Formula, Symmetry, System, Method, Remark, Result, measured
BaMn2V2O8, "I4_1/acd, tetragonal", at a temperature of 300 K, r2SCAN+U, -, 100 × F_cubic/F_harmonic at classical thermal displacements 15; Γ_4ph as a percentage of Γ_total for heat-carrying phonons 7; wave-like tunneling share of κL in percent 29, -
La2NiIrO6, "P-1, triclinic", -, r2SCAN+U, -, largest sphere-integrated spin magnetic moment 1.67 μ_B, -
Sm4Mg3Co2, "P2/m, monoclinic", -, r2SCAN, -, C44 34.0 GPa; C55 30.7 GPa; C66 27.3 GPa; C15 4.2 GPa; C25 2.8 GPa; C35 0.3 GPa, -
AgCuIn2Sn2S8, "Imm2, orthorhombic", -, r2SCAN, signs depend on the cell's orientation, electronic EO coefficient r33^el -1.60 pm/V; electronic EO coefficient r23^el 2.04 pm/V; electronic EO coefficient r13^el -1.07 pm/V; electronic EO coefficient r51^el -1.05 pm/V; electronic EO coefficient r42^el 2.02 pm/V, -
Sc3CSb, Cmcm, -, r2SCAN, -, unscreened Drude ħω_p 3.10 eV; lowest principal unscreened plasma frequency 1.31 eV; lowest plasmon frequency 16.28 eV; absorptance averaged over the solar spectrum in the opaque limit 56 %; VLT (10 nm film) 35 %; hyperbolic spectral bandwidth Δ(ħω) 0.00 eV, -
Ti2RhPtZn2, "P-6m2, hexagonal", -, HSE06, -, average DOS within approximately ±0.2 eV of the Fermi level 0.608 states/eV per atom; Voigt–Reuss–Hill shear modulus 43.29 GPa; Hill-averaged Young's modulus 119.8 GPa; c11 267.2 GPa; c12 171.4 GPa; c13 93.40 GPa, -
YRh2Zn2, P4/mbm, "(101) surface, 11.2 Å film", HSE06, -, average DOS within approximately ±0.2 eV of the Fermi level 0.296 states/eV per atom, -
Sr3WN4, "Pmn2_1, orthorhombic", "vacancy on the nitrogen sublattice (V_N), Wyckoff site 2a, x = 0, y = 0.82, z = 0.14", HSE06, further charges may be stable, charge-state transition level (+1/0) referenced to the VBM 2.50 eV; charge-state transition level (+1/0) under the CBM 0.63 eV, -
BeZnGe2As4, I-42m, -, HSE06, -, computed direct gap Eg^dir 0.72 eV; computed band gap with SOC 0.35 eV; D_calc 5.11 g cm⁻³; energy above the lowest-energy combination of other phases 17 meV atom⁻¹, -
CaS2C2O6F6, "R-3, rhombohedral", -, rev-vdW-DF2, -, cell volume per atom 14.8 Å^3/atom, -
FeSeBr7, "Pc, monoclinic", -, r2SCAN+U+rVV10, -, cell volume per atom 33.5 Å^3/atom, volume 34.04 Å³/atom (diffraction)
Li2CN2, "I4/mmm, tetragonal", -, G₀W₀@r2SCAN, -, minimum vertical band gap from one-shot GW with spin-orbit coupling 6.38 eV; computed difference between the direct and fundamental band gaps (G0W0+SOC) 0.00 eV, -
Ni6RhPt5, Immm, -, r2SCAN, -, N(EF) 1.06 per eV per atom, -
La8CuZn2, "C2/m, monoclinic", -, r2SCAN, -, formation energy from the elements -0.14 eV/atom, -
Ta2FeOsAl2, "P4/mmm, tetragonal", (001) slab, r2SCAN, -, surface energy γ 2.11 J m-2, -
YSc4Al2, "R-3m, rhombohedral", -, r2SCAN, -, formation energy from the elements -0.27 eV/atom, -
AgPS3, "C2/m, monoclinic", -, r2SCAN, -, m*_DOS (electrons) 1.6 m_e; CB effective density of states at 300 K 4.9e+19 cm⁻³; energy separation to the next conduction band 0.77 eV; hole effective mass 2.1 m_e; hole DOS effective mass 6.0 m_e; 300 K effective density of valence-band states NV 3.7e+20 cm⁻³, -
Y6Bi2AsTe3, "C2/m, monoclinic", -, r2SCAN+rVV10, -, C11 133 GPa; C12 23.4 GPa; C13 27.6 GPa; C22 117 GPa; C23 60.0 GPa; C33 110 GPa, -
greenockite (CdS), -, interstitial sulfur (S_i), HSE06, -, "E_ZPL (electron capture, initial charge +1) 1.59 eV; Franck–Condon shift for electron capture at charge +1 0.56 eV; PL band maximum ħω_max for radiative capture of a CBM electron in charge state +1 1.03 eV; emission FWHM at 300 K for electron capture in charge state +1 0.43 eV", -
WTa3C4, Amm2, -, PBEsol, -, average DOS within approximately ±0.2 eV of the Fermi level 0.484 states/eV per atom; Voigt–Reuss–Hill shear modulus 69.82 GPa; Hill-averaged Young's modulus 191.4 GPa; isotropic Poisson ratio (VRH) 0.371; polycrystalline longitudinal elastic wave velocity vl 5.336 km/s; vt (polycrystal) 2.417 km/s, -
Mg4Au2Zn, "R-3m, rhombohedral", -, r2SCAN, -, N(EF) 0.28 per eV per atom, -
SbOF, "Pnma, orthorhombic", -, r2SCAN+rVV10, -, energy above the hull (EAH) 57 meV atom⁻¹; atomization energy per atom 4.06 eV/atom; D_calc 6.03 g cm⁻³; E_form (SOC) -1.873 eV/atom, -
Mg2Cd2HgTe5, "R3m, rhombohedral", "(0001) biaxial strain, ε∥ = -3.6%, ε⊥ = 0", HSE06, -, minimum optical phonon frequency ω_min at the Γ point (imaginary modes negative) 17.18 cm⁻¹, -
YCoAl3, "Pnma, orthorhombic", -, r2SCAN, -, avg. Bader charge (Y) 1.52 e; avg. Bader charge (Co) -3.98 e; avg. Bader charge (Al) 0.82 e, -